Xe has no positive electron affinity: its atomic anion is unbound. The electron affinity of Cs is 46 kJ/mol. The electron affinity of the Ba atom is 14 kJ/mol. The electron affinity of La is 54 kJ/mol.